At the HSEsol level, orthorhombic Sb2Se3 (space group Pnma) shows a Debye temperature θ$_D$ of 173 K. When Sb2Se3 (Pnma) is measured, the Debye temperature is 177.1 K (calorimetric, PPMS relaxation calorimetry). According to HSE06, cubic CdS (space group No. 216) has a Debye temperature θ$_D$ of 227 K. As measured, CdS (P63mc) has a Debye temperature of 219 K. According to HSE06, AlB2-type TaB$_2$ has a Debye temperature θ$_D$ of 664 K. In the lab, TaB2 (P6/mmm) shows a Debye temperature of 452 K (calorimetric, low temperature, acoustic modes only convention, low-temperature heat capacity). According to HSE06, LaAu$_2$Ge$_2$ (space group No. 139) has a Debye temperature θ$_D$ of 235 K. At the r²SCAN level, La$_2$MnPt$_4$Ga$_3$ (space group No. 115) (remark: metallic, and in good metals electrons carry most of the heat) shows a Debye temperature θ$_D$ of 151 K and a minimum lattice thermal conductivity κ$_{min}$ of 0.45 W/m-K. At the HSE06 level, Co$_2$SiO$_4$ (space group No. 62) shows a Debye temperature θ$_D$ of 560 K. Measurements on Co2SiO4 (Pnma) find a Debye temperature of 548 K (single crystal, from elastic constants, mean sound speed from measured single-crystal elastic constants).